Simulation summary

compound	experimental value	functional	average volume per atom [Å^3/atom]
antifluorite PbMg2	volume 26.62 Å³/atom (diffraction)	AM05	27.1